Calculated properties

crystal; symmetry; case; theory; remark; result; observed
CaAu₆Sb₂; C2/m; -; r2SCAN; -; "ε1 at 633 nm -5.6; imaginary relative permittivity (2nk) at 633 nm 21"; -
(010)-oriented AgCuNiSn surface; Ama2; 8.9 Å film; r2SCAN; doubtful; density of states N(E) averaged over approximately EF ± 0.2 eV 0.478 states/eV per atom; -
BaSi₂; P6/mmm; -; PBEsol; -; bulk modulus K 57 GPa; BaSi2 (Pnma): bulk modulus = 27.94 GPa (powder, high-pressure X-ray diffraction)
(110)-oriented LiAlZrO₄ surface; Imma; -; r2SCAN; -; surface energy 1.04 J/m²; -
Pd5ZnAl6; P2/m; -; r2SCAN; -; "single-crystal elastic constant C11 256 GPa; single-crystal elastic constant C12 146 GPa; single-crystal elastic constant C13 71.9 GPa; single-crystal elastic constant C22 184 GPa; single-crystal elastic constant C23 145 GPa; single-crystal elastic constant C33 251 GPa"; -
Ag₃SBr; Cmcm; -; r2SCAN; -; energy spacing of the two uppermost valence bands 0.02 eV; -
Tm2Mo2C3; C2/m; -; r2SCAN; -; "σ_abs/V for a small spherical nanoparticle in water at λ = 400–700 nm 14 μm²/μm³; σ_abs/V for a small spherical nanoparticle in water at λ = 700–1350 nm 6.1 μm²/μm³"; -
Al₅NP₃As; R3m; -; PBEsol; -; "shear modulus (VRH average) 36.98 GPa; Young's modulus (Voigt–Reuss–Hill average) 97.72 GPa; elastic stiffness c11 135.2 GPa; elastic stiffness c12 75.08 GPa; elastic stiffness c13 53.17 GPa; elastic stiffness c33 189.3 GPa"; -
ordered MgZr₀.₅Ti₀.₅N₂; P2/m; Nb-for-Zr substitution, 1 in 4; PBEsol; -; "computed max. energy gap near EF 0.476 eV; computed HOMO-LUMO gap 0.000 eV"; -
Cs6InP3; P21/m; -; r2SCAN+rVV10; -; "principal EFG component Vzz at the In site 25.9 ×10²¹ V/m²; EFG asymmetry (In) 0.10; In quadrupolar coupling magnitude 483 MHz; highest ν_NQR(In) 80.4 MHz"; -
Np3O7F; Cmmm; -; r2SCAN+U; -; ΔHf -3.22 eV/atom; -
Ag₂SnSe₂S; Cmc2₁; H interstitial, in the growth that favours it most; r2SCAN+rVV10 with HSE06 band edges; -; "formation energy (charge +1, Fermi level at VBM) 0.67 eV; formation energy (charge 0, Fermi level at VBM) 1.48 eV; formation energy (charge -1, Fermi level at VBM) 2.30 eV"; -